First-principles data

Tl4N2Br5 in No. 12 by r2SCAN+rVV10 -> DOS at the Fermi level 0.29 per eV per atom
Ag2GaAlS4 in No. 82, Mg replacing Al, optimal growth conditions for forming the defect by r2SCAN with HSE06 band edges (remark: further charges may be stable) -> defect formation energy at mid-gap 0.17 eV
Na3Ca2ZrO6 in No. 12 by r²SCAN -> ρλ figure of merit along the worst transport axis 77.2 ×10⁻¹⁶ Ω m², transport spin polarisation -100 %
Ba3Ag2Te4 in No. 12 by r2SCAN+rVV10 and r2SCAN -> conduction-band Fröhlich electron–phonon coupling constant 1.62, electron polaron binding energy 26 meV, electron polaron effective mass 0.74 m_e, dimensionless Fröhlich hole–phonon coupling constant 1.66, polaron binding energy Ep (holes) 27 meV, m_pol (holes) 0.79 m_e
Ti2CrRh in P4/mmm, (101) surface by r²SCAN -> surface energy γ 2.40 J m-2
SrPt2Bi2 in No. 11 by r2SCAN+rVV10 -> mean net atomic charge of Sr from Bader analysis 1.45 e, mean net atomic charge of Pt from Bader analysis -1.04 e, mean net atomic charge of Bi from Bader analysis 0.31 e
Cs3AuF6 in No. 128 by r2SCAN shifted to the HSE06 gap -> n(E ⊥ c) at 589 nm 1.61, refractive index n in the crystallographic c direction at λ = 589 nm 1.52
MnP-type zirconium monotelluride by r²SCAN -> pressure derivative of the highest mode frequency 4.2 cm-1/GPa, Grüneisen constant of the highest-frequency vibration 1.80, minimum mode Grüneisen parameter for frequencies at or above 50 cm-1 0.7, B 90 GPa
MgAsTe in No. 31 by r2SCAN+rVV10 -> electronic DOS in a window of about ±0.2 eV centered on the Fermi energy 0.420 states/eV per atom
VW4S6Se4 in P3m1 by r2SCAN+rVV10 (remark: doubtful: it includes the strain energy of another functional's geometry) -> E_f -0.61 eV per atom
Li2MgSnSe4 in P2/m by PBEsol -> calculated E_gap 0.00 eV [lab value: Li2MgSnSe4 (orthorhombic diamond-like, Pmn21): band gap = 2.62 eV (powder, 300 K, UV-vis-NIR diffuse reflectance)]
zincblende calcium monoselenide, (331) facet by r2SCAN+rVV10 (remark: may be polar) -> surface energy γ 0.76 J m-2
C16H24CaN6O10S4 in No. 2 by r2SCAN+rVV10 -> E_f -0.49 eV per atom
orthorhombic antimony(III) selenide in No. 62, geometry from r2SCAN plus rVV10 nonlocal correlation by HSE06 with spin-orbit coupling -> calculated Eg^dir 1.33 eV [lab value: smallest direct gap = 1.17 eV (orthorhombic, 298 K)]
P4/mmm TlAlF4(001) on C2/c BiVO4(010) by r2SCAN+rVV10 -> work of separation (WoS) 0.233 J m-2, minimum interfacial distance 3.10 Å, interface dipole Δ -0.317 eV
Ag2HgGeSeS3 in No. 8, conduction electrons by HSE06 with spin–orbit coupling -> S at carrier concentration 1e+18 cm⁻³ and T = 600 K -337 μV K⁻¹, S at carrier concentration 1e+19 cm⁻³ and T = 600 K -158 μV K⁻¹, S at carrier concentration 1e+20 cm⁻³ and T = 600 K -52 μV K⁻¹